{"compound": "niobium titanium carbide (Nb2TiC3)", "space_group": "Immm", "method": "PET-OMAD-S (machine-learned potential)", "remark": "without LO-TO splitting", "top zone-centre optical mode [cm⁻¹]": 631}
{"compound": "indium gallium nitride (In2GaN3)", "space_group": "Immm", "method": "DFT (PBEsol)", "remark": "without LO-TO splitting", "top zone-centre optical mode [cm⁻¹]": 538}
{"compound": "Ru-Ni-Al compound RuNiAl2", "space_group": "Fm-3m", "method": "PET-OMAD-S (machine-learned potential)", "remark": "without LO-TO splitting", "top zone-centre optical mode [cm⁻¹]": 343}
{"compound": "MgHgSe2", "space_group": "R3m", "method": "DFT (PBEsol)", "remark": "without LO-TO splitting", "top zone-centre optical mode [cm⁻¹]": 270}
{"compound": "hafnium tantalum vanadium carbide (HfTaVC2)", "space_group": "R3m", "method": "DFT (PBEsol)", "remark": "without LO-TO splitting", "top zone-centre optical mode [cm⁻¹]": 670}
{"compound": "half-Heusler YNiBi", "method": "DFT (PBEsol)", "remark": "without LO-TO splitting", "top zone-centre optical mode [cm⁻¹]": 185}
{"compound": "hcp magnesium metal", "method": "DFT (PBEsol)", "remark": "without LO-TO splitting", "top zone-centre optical mode [cm⁻¹]": 259, "measured": "highest zone-centre phonon = 7.23 THz (hcp, 290 K, Γ3+ mode, from force-constant fit to measured phonon data)"}
{"compound": "AuCd", "space_group": "P63/mmc", "system": "on the lattice of AuSn", "method": "SevenNet-l3i5 (machine-learned potential)", "remark": "without LO-TO splitting", "top zone-centre optical mode [cm⁻¹]": 111}
{"compound": "rocksalt scandium arsenide", "system": "(001) in-plane biaxial strain of +1.2%", "method": "DFT (PBEsol)", "remark": "without LO-TO splitting", "top zone-centre optical mode [cm⁻¹]": 253}
{"compound": "Na6GeWO8", "space_group": "P2", "method": "PET-OMat-S (machine-learned potential)", "remark": "without LO-TO splitting", "top zone-centre optical mode [cm⁻¹]": 750}
{"compound": "gold scandium oxide (AuScO2)", "space_group": "R-3m", "method": "r2SCAN meta-GGA", "remark": "without LO-TO splitting", "top zone-centre optical mode [cm⁻¹]": 667}
{"compound": "La5Pb3", "space_group": "P63/mcm", "method": "PET-MAD-S 1.6 (machine-learned potential)", "remark": "without LO-TO splitting", "top zone-centre optical mode [cm⁻¹]": 119}
{"compound": "lithium thallium selenide (LiTlSe)", "space_group": "P4/nmm", "method": "DFT-LDA", "remark": "without LO-TO splitting", "top zone-centre optical mode [cm⁻¹]": 383}
{"compound": "tantalum titanium carbide (TaTiC2)", "space_group": "P4/mmm", "method": "PET-OMAD-S (machine-learned potential)", "remark": "without LO-TO splitting", "top zone-centre optical mode [cm⁻¹]": 654}
{"compound": "tungsten aluminum nitride (WAlN2)", "space_group": "P3m1", "method": "PET-OMat-S (machine-learned potential)", "remark": "without LO-TO splitting", "top zone-centre optical mode [cm⁻¹]": 759}
{"compound": "lithium hexafluoroarsenate (LiAsF6)", "space_group": "Fm-3m", "method": "r2SCAN+rVV10", "remark": "without LO-TO splitting", "top zone-centre optical mode [cm⁻¹]": 711, "measured": "LiAsF6 (R-3): highest zone-centre phonon = 712 cm⁻¹ (powder, infrared absorption)"}